Simulation summary

Task: estimate the DFT (r2SCAN) result for Hf<sub>2</sub>MoAg in P4/mmm, No. 123.
Answer: energy above the convex hull 33 meV/atom, cohesive energy of the solid 5.40 eV per atom, D(E<sub>F</sub>) 0.73 per eV per atom, band-structure Sommerfeld coefficient γ<sub>band</sub> 6.88 mJ/(mol K²), density 12.28 g cm⁻³ and ΔE<sub>f</sub> with SOC -0.099 eV per atom

Q: What does r²SCAN+rVV10 give for Li<sub>2</sub>HgBr<sub>4</sub> in I-4, No. 82?
A: The isochoric molar heat capacity at 50 K is 81.9 J/(mol K), the isochoric molar heat capacity at 100 K is 119.0 J/(mol K), the isochoric molar heat capacity at 200 K is 152.6 J/(mol K), the isochoric molar heat capacity at 298 K is 163.1 J/(mol K), the isochoric molar heat capacity at 600 K is 171.5 J/(mol K) and the isochoric molar heat capacity at 1000 K is 173.6 J/(mol K).

Task: estimate the DFT (r2SCAN) result for Sm2Ru5Ga9 in I4/mmm.
Answer: energy above the convex hull 0.0 meV/atom, D(E<sub>F</sub>) 0.20 per eV per atom, band-structure Sommerfeld coefficient γ<sub>band</sub> 7.5 mJ/(mol K²) and density 9.30 g cm⁻³

Task: estimate the DFT (r2SCAN) result for Mg<sub>2</sub>NiPdGe<sub>2</sub> in Ibam, No. 72.
Answer: energy above the convex hull 55 meV/atom, cohesive energy of the solid 3.71 eV per atom, D(E<sub>F</sub>) 0.50 per eV per atom, band-structure Sommerfeld coefficient γ<sub>band</sub> 7.14 mJ/(mol K²) and density 5.97 g cm⁻³

Q: What does DFT (r2SCAN) give for Y<sub>2</sub>Rh<sub>2</sub>Al in C2/c, No. 15?
A: The energy above the convex hull is 11 meV/atom, the cohesive energy of the solid is 5.47 eV per atom, the D(E<sub>F</sub>) is 0.50 per eV per atom, the band-structure Sommerfeld coefficient γ<sub>band</sub> is 5.90 mJ/(mol K²) and the density is 6.76 g cm⁻³.

Task: estimate the DFT (r2SCAN) result for CsHg3F9 in P6/mmm.
Answer: cohesive energy of the solid 2.39 eV per atom, D(E<sub>F</sub>) 0.31 per eV per atom, band-structure Sommerfeld coefficient γ<sub>band</sub> 9.4 mJ/(mol K²), density 6.00 g cm⁻³ and ΔE<sub>f</sub> with SOC -1.627 eV per atom

Task: estimate the DFT (r2SCAN) result for stoichiometric Cu<sub>2</sub>Sb.
Answer: volume change vs. the unreacted elements -11.1 %, heat of formation 8.58 kJ/mol, E<sub>hull</sub> (compound itself excluded from the hull) 8.7 kJ/mol, elastic modulus 108 GPa, bulk elastic modulus 102 GPa and modulus of elasticity in shear 41 GPa

Task: estimate the DFT (r2SCAN) result for Na<sub>2</sub>Cu<sub>2</sub>CrTe<sub>4</sub> in C2/m, No. 12.
Answer: energy above the convex hull 28 meV/atom, cohesive energy of the solid 3.04 eV per atom, D(E<sub>F</sub>) 0.28 per eV per atom, band-structure Sommerfeld coefficient γ<sub>band</sub> 5.94 mJ/(mol K²), density 5.52 g cm⁻³ and ΔE<sub>f</sub> with SOC -0.541 eV per atom

Q: What does DFT (r2SCAN) give for LaMgIrIn<sub>3</sub> in Pmma, No. 51?
A: The energy above the convex hull is 0.0 meV/atom, the cohesive energy of the solid is 3.93 eV per atom, the D(E<sub>F</sub>) is 0.41 per eV per atom, the band-structure Sommerfeld coefficient γ<sub>band</sub> is 5.88 mJ/(mol K²), the density is 8.44 g cm⁻³ and the ΔE<sub>f</sub> with SOC is -0.605 eV per atom.

Task: estimate the DFT (r2SCAN) result for Y<sub>2</sub>SnS in R-3m, No. 166.
Answer: energy above the convex hull 89 meV/atom, cohesive energy of the solid 5.12 eV per atom, D(E<sub>F</sub>) 0.38 per eV per atom, band-structure Sommerfeld coefficient γ<sub>band</sub> 3.60 mJ/(mol K²), density 5.32 g cm⁻³ and ΔE<sub>f</sub> with SOC -1.505 eV per atom

Q: What does PET-OMat, harmonic, at constant volume, on a structure that the potential relaxed and DFT didn't give for Nd2Tb4O8(O2) in P2/m?
A: The harmonic phonon heat capacity at 298 K calculated with a machine-learned potential is 330 J/(mol K).

Q: What does DFT (r2SCAN) give for NiSn with platinum occupying 4 out of 10 nickel sites and antimony occupying 5 out of 10 tin sites?
A: The volume change vs. the unreacted elements is -12.3 %, the heat of formation is -0.409 eV/atom and the E<sub>hull</sub> (compound itself excluded from the hull) is 0.013 eV/atom.

Task: estimate the DFT (r2SCAN) result for LaY<sub>3</sub>Mg<sub>4</sub> in P4/mmm, No. 123.
Answer: energy above the convex hull 6 meV/atom, cohesive energy of the solid 3.00 eV per atom, D(E<sub>F</sub>) 0.96 per eV per atom, band-structure Sommerfeld coefficient γ<sub>band</sub> 18.16 mJ/(mol K²) and density 3.65 g cm⁻³

Q: What does DFT (r2SCAN) give for HfCuGe2 in P4/nmm?
A: The energy above the convex hull is 0.0 meV/atom, the cohesive energy of the solid is 4.92 eV per atom, the D(E<sub>F</sub>) is 0.36 per eV per atom, the band-structure Sommerfeld coefficient γ<sub>band</sub> is 3.40 mJ/(mol K²), the density is 9.97 g cm⁻³ and the ΔE<sub>f</sub> with SOC is -0.413 eV per atom.

Task: estimate the harmonic phonons (r²SCAN+U, with PBEsol+U's Born charges) result for Mn<sub>3</sub>Al<sub>2</sub>Si<sub>3</sub>O<sub>12</sub> in Ia-3d, No. 230.
Answer: vibrational entropy at 298 K (r2SCAN+U) 294 J/(mol K), harmonic isochoric heat capacity at 298 K from r2SCAN with a Hubbard U correction 334 J/(mol K), minimum phonon frequency over cell-doubling q-points calculated with r2SCAN+U (negative values indicate imaginary modes) 98 cm-1, high-to-low edge ratio of the lowest vibrational band gap in r2SCAN with a Hubbard U correction (1 if no gap exists) 1.23, r2SCAN+U wavenumber of the highest optical mode at Γ excluding the non-analytical term 1030 cm-1 and r2SCAN+U most negative phonon frequency (0 if no imaginary modes) 0 cm-1
When it is measured, the standard entropy is 335.4 J/(mol K) (polycrystal, 298.15 K, relaxation calorimetry from 2 K).

Q: What does r²SCAN+rVV10 give for amorphous tantalum lanthanum oxide (Ta<sub>0.85</sub>La<sub>0.15</sub>O<sub>2.35</sub>) (remark: a learned potential made the glass)?
A: The vibrational entropy at 300 K is 2.57 k_B per atom and the zero-point energy is 69.4 meV/atom.

Task: estimate the r²SCAN+rVV10 result for Sr<sub>3</sub>Au<sub>2</sub>As<sub>4</sub> in C2/m, No. 12.
Answer: energy above the convex hull 79 meV/atom, cohesive energy of the solid 3.79 eV per atom, D(E<sub>F</sub>) 0.09 per eV per atom, band-structure Sommerfeld coefficient γ<sub>band</sub> 1.89 mJ/(mol K²), density 7.06 g cm⁻³ and ΔE<sub>f</sub> with SOC -0.942 eV per atom

Q: What does PET-MAD, harmonic, on a structure that the potential relaxed and DFT didn't give for TiWO<sub>5</sub> in P2<sub>1</sub>/c, No. 14?
A: The upper-to-lower edge frequency ratio of the lowest phonon band gap (machine-learning potential, 1 if no gap) is 1.01, the zero-point energy from a machine-learned potential is 72.5 meV/atom and the vibrational entropy at 298 K from a machine-learning potential is 124.6 J/(mol K).

Task: estimate the PBEsol+DMFT result for VSn3Se8 in P-3m1 (-0.75% biaxial strain in the (0001) plane).
Answer: Sommerfeld parameter γ 48.96 mJ/(mol K²)

Task: estimate the r²SCAN+rVV10 result for amorphous Sb8As6Te86 (remark: a learned potential made the glass).
Answer: vibrational entropy at 300 K 6.22 k_B per atom and zero-point energy 16.4 meV/atom

Task: estimate the DFT (r2SCAN) result for Th<sub>3</sub>Pt<sub>4</sub> in R-3, No. 148.
Answer: energy above the convex hull 9 meV/atom, cohesive energy of the solid 7.10 eV per atom, D(E<sub>F</sub>) 0.61 per eV per atom, band-structure Sommerfeld coefficient γ<sub>band</sub> 10.08 mJ/(mol K²), density 15.41 g cm⁻³ and ΔE<sub>f</sub> with SOC -1.289 eV per atom

Task: estimate the DFT (r2SCAN) result for TiPtCu<sub>4</sub> in F-43m, No. 216.
Answer: energy above the convex hull 39 meV/atom, cohesive energy of the solid 4.63 eV per atom, D(E<sub>F</sub>) 0.25 per eV per atom, band-structure Sommerfeld coefficient γ<sub>band</sub> 3.48 mJ/(mol K²), density 10.88 g cm⁻³ and ΔE<sub>f</sub> with SOC -0.298 eV per atom

Task: estimate the r²SCAN+U result for KLiMnO<sub>2</sub> in C2/m, No. 12.
Answer: S<sub>vib</sub>(50 K) 9.0 J/(mol K), S<sub>vib</sub>(100 K) 32.0 J/(mol K), S<sub>vib</sub>(200 K) 78.0 J/(mol K), S<sub>vib</sub>(298 K) 115.5 J/(mol K), S<sub>vib</sub>(600 K) 193.5 J/(mol K) and S<sub>vib</sub>(1000 K) 255.0 J/(mol K)

Q: What does r²SCAN, quasi-harmonic to first order, at constant pressure, with the electrons' part, if any give for Lu2IBr5 in F222?
A: The constant-pressure heat capacity C<sub>p</sub> at 300 K computed with the r2SCAN functional is 196.8 J/(mol K).

Q: What does DFT (r2SCAN) give for delta′-niobium nitride (NbN) in P6<sub>3</sub>/mmc, No. 194?
A: The energy above the convex hull is 27 meV/atom, the cohesive energy of the solid is 6.92 eV per atom, the D(E<sub>F</sub>) is 0.17 per eV per atom, the band-structure Sommerfeld coefficient γ<sub>band</sub> is 0.82 mJ/(mol K²) and the density is 8.33 g cm⁻³.
In experiments on NbN (hexagonal), the density is 8.43 g/cm³. In experiments on NbN (phase not stated), the cohesive energy is 7.51 eV per atom and the Sommerfeld coefficient is 2.6 mJ/(mol K²) (low-temperature specific heat).

Task: estimate the PBEsol+DMFT at 600 K with a fixed double counting, paramagnetic result for Ni<sub>3</sub>Ga in Pm-3m, No. 221 (double counting: fixed, bands: pbesol, kelvin: 600).
Answer: PM-state E<sub>gap</sub> (DMFT) 0.0 eV, mass renormalisation factor within DMFT 1.68, linear specific-heat coefficient γ (DMFT, per f.u.) 22.6 mJ/(mol K²), largest screened local moment along one axis from paramagnetic DMFT 0.16 Bohr magnetons and largest instantaneous local magnetic moment along one axis from DMFT 1.01 Bohr magnetons
Experiment gives Ni3Ga (Cu3Au type, Pm-3m) a band gap of 0 eV (a metal, no gap) and a Sommerfeld coefficient of 24 mJ/(mol K²).

Task: estimate the DFT (r2SCAN) result for K<sub>4</sub>PdO<sub>4</sub> in I4/m, No. 87.
Answer: energy above the convex hull 42 meV/atom, cohesive energy of the solid 3.24 eV per atom, D(E<sub>F</sub>) 0.52 per eV per atom, band-structure Sommerfeld coefficient γ<sub>band</sub> 10.98 mJ/(mol K²) and density 3.34 g cm⁻³

Task: estimate the DFT (r2SCAN) result for CoCr<sub>2</sub>SeS<sub>3</sub> in Imm2, No. 44.
Answer: isochoric molar heat capacity at 50 K 25.2 J/(mol K), isochoric molar heat capacity at 100 K 79.1 J/(mol K), isochoric molar heat capacity at 200 K 136.5 J/(mol K), isochoric molar heat capacity at 298 K 155.4 J/(mol K), isochoric molar heat capacity at 600 K 169.4 J/(mol K) and isochoric molar heat capacity at 1000 K 172.9 J/(mol K)

Task: estimate the r²SCAN+rVV10, harmonic, at constant volume result for BiCuTe<sub>2</sub> in P3m1, No. 156.
Answer: C<sub>V</sub>(298 K) from r2SCAN harmonic phonons 97.6 J/(mol K)

Task: estimate the PBEsol+DMFT result for Sc<sub>7</sub>Co<sub>2</sub>Se<sub>2</sub> in Imm2, No. 44.
Answer: Sommerfeld parameter γ 20.42 mJ/(mol K²)

Task: estimate the PBEsol+DMFT result for NbAsS in Immm.
Answer: Sommerfeld parameter γ 5.955 mJ/(mol K²)

Q: What does PBEsol+DMFT give for Ti<sub>4</sub>C<sub>3</sub>As in R-3m, No. 166?
A: The Sommerfeld parameter γ is 7.176 mJ/(mol K²).